DFT results

| Compound | Symmetry | System | Functional | Remark | Result | experimental value |
|---|---|---|---|---|---|---|
| CrNi5Pd2 | I4/mmm, tetragonal | - | DFT-r2SCAN | - | net magnetization 0.66 T; Fermi-level spin polarization -2 % | - |
| Sc4MgPdAu9 | I4, tetragonal | - | DFT-r2SCAN | - | electrical resistivity due to phonon scattering at room temperature in the direction of highest conductivity, calculated with r²SCAN 17.19 μΩ·cm; resistivity anisotropy ρ_max/ρ_min (r2SCAN) 1.10; phonon-limited resistivity at 77 K from the Ziman formula (r2SCAN) 3.47 μΩ·cm; temperature coefficient of the phonon-limited resistivity at room temperature in r2SCAN 0.353 % per K; electron transport lifetime τtr at room temperature (Drude model, r2SCAN) 17.9 fs; Drude plasma frequency calculated with r2SCAN 3.87 eV | - |
| orthorhombic calcium bismuth tantalate | - | O vacancy defect (VO), site 4a at 0 0.33 0.43, in the growth that favours it most | r2SCAN with HSE06 band edges | further charges may be stable | formation energy at the VBM for charge state +2 -3.43 eV; formation energy at the VBM for charge state +1 0.26 eV; formation energy at the VBM for charge state 0 4.29 eV | - |
| ZrSe2S | P21/m, monoclinic | - | r2SCAN with spin–orbit coupling | - | energy separation of the spin-split valence bands 0.00 meV; valence-band spin-splitting strength αv 0.00 eV Å; spin-splitting energy ΔE (CB) 0.00 meV; conduction-band spin-splitting coefficient α 0.00 eV Å | - |
| RaMnN2 | Cmce, orthorhombic | - | DFT-r2SCAN | - | average spin moment ms per Mn site including the moments it induces 2.37 μ_B | - |
| Ca5CuIn4 | P4/mmm, tetragonal | - | DFT-r2SCAN | - | shear modulus 20.8 GPa; E-modulus 52.8 GPa; Poisson's coefficient ν 0.27; density 4.43 g/cm³; bulk modulus −V(∂P/∂V) 38.3 GPa; elastic anisotropy (universal index) 2.1 | - |
| Ir4Sb4TeSe3 | R3, rhombohedral | - | DFT-r2SCAN | - | lowest zone-centre optic mode frequency (negative when imaginary) 99.22 cm⁻¹ | - |
| NpH2Br8 | C2/m | - | r2SCAN+rVV10 shifted to the HSE06 gap | - | refractive index extrapolated to infinite wavelength 2.23; electronic dielectric constant 4.99; refractive index at 589 nm 2.79; zero-frequency electronic birefringence Δn(0) 0.056; birefringence Δn at 589 nm 1.200; optical absorption edge at 1 μm⁻¹ (direct transitions only) 1.81 eV | - |
| diamond-cubic Ge | Fd-3m | - | HSEsol | - | cell volume per atom 22.3 Å³ per atom | volume 22.64 Å³/atom (298 K, diffraction) |
| CsPbSb | R3m, rhombohedral | - | SCAN | - | calculated Eg (direct) 0.459 eV | - |
| BaTe | P63/mmc | Sb on Te's site | DFT-HSE06 | - | (0/+) CTL above the VBM 0.48 eV; (0/+) CTL below the CBM 1.53 eV; (-/0) CTL above the VBM 0.83 eV; (-/0) CTL below the CBM 1.18 eV | - |
| CaLa2Cu | P4mm | - | DFT-HSE06 | - | calculated band gap 0.00 eV | - |
| silver(I) iodide (AgI) | P-3m1, trigonal | - | HSE06+D3 | - | calculated band gap 2.52 eV | AgI (phase not stated): band gap 2.8 eV (298 K) |
| Sc2ZrNiCu2Al3 | Amm2, orthorhombic | - | DFT (LDA) | - | DOS within ~0.2 eV of EF 0.608 states/eV per atom | - |
| Fr2BiF6 | P-3m1, trigonal | - | r2SCAN shifted to the HSE06 gap | - | refractive index extrapolated to infinite wavelength 1.63; electronic dielectric constant 2.66; refractive index at 589 nm 1.66; zero-frequency electronic birefringence Δn(0) 0.018 | - |
| Al4SnSe7 | Pmn21, orthorhombic | - | r2SCAN+rVV10 | - | energy above the convex hull 19 meV/atom; crystal binding energy relative to isolated atoms 4.01 eV per atom; density 4.05 g/cm³; ΔEf with SOC -0.894 eV per atom | - |
| TiVS4 | P2/m, monoclinic | - | DFT-r2SCAN | - | calculated band gap 0.00 eV | - |
| Hf3Mn2Ni | P4/mmm, tetragonal | - | DFT-r2SCAN | - | mean Hf Bader volume 14.2 Å^3; mean Mn Bader volume 16.8 Å^3; mean Ni Bader volume 17.3 Å^3 | - |
| 2D heterostructure PbO/PtS2 | - | - | r2SCAN+rVV10 | - | interlayer binding energy per unit area 13.5 meV/Å^2; interlayer distance 3.44 Å; interfacial dipole -0.508 eV | - |
| CsRbSr2As2 | P4mm, tetragonal | - | r2SCAN+rVV10 shifted to the HSE06 gap | - | calculated absorption onset relative to the band gap 0.70 eV; optical absorption edge at 10 μm⁻¹ (direct transitions only) 2.53 eV; absorption coefficient at 589 nm from direct transitions 0.014 per μm; ideal solar cell efficiency for a 0.5 μm thick absorber with direct absorption only 11.6 % | - |
| Hf2ON2 | P1, triclinic | - | DFT-r2SCAN | - | Fröhlich α (electrons) 1.25; conduction-band polaron binding energy 99 meV; effective mass of the electron polaron 0.85 m_0; Frohlich coupling strength for holes 3.16; E_bind of the hole polaron 255 meV | - |
| W2MoCr | P4/mmm | - | DFT-r2SCAN | - | free-carrier plasma frequency 5.67 eV; Fermi velocity vF (rms) 6.15 ×10⁵ m/s; figure of merit ρ0λ 10.1 ×10⁻¹⁶ Ω m²; lowest plasma frequency ωp 5.66 eV; Drude plasma energy (maximum over directions) 5.68 eV; figure of merit ρλ along the optimal transport axis 10.0 ×10⁻¹⁶ Ω m² | - |
| MnInSn2Se5 | Cmc21 | - | r2SCAN+rVV10 | - | free-carrier plasma frequency 1.01 eV; Fermi velocity vF (rms) 2.68 ×10⁵ m/s; figure of merit ρ0λ 137 ×10⁻¹⁶ Ω m²; lowest plasma frequency ωp 0.36 eV; Drude plasma energy (maximum over directions) 1.30 eV; figure of merit ρλ along the optimal transport axis 83.9 ×10⁻¹⁶ Ω m² | - |
| Rh2CuZn | Cm, monoclinic | - | DFT-r2SCAN | - | ⟨ε2^inter⟩ (800–2500 nm) 52 | - |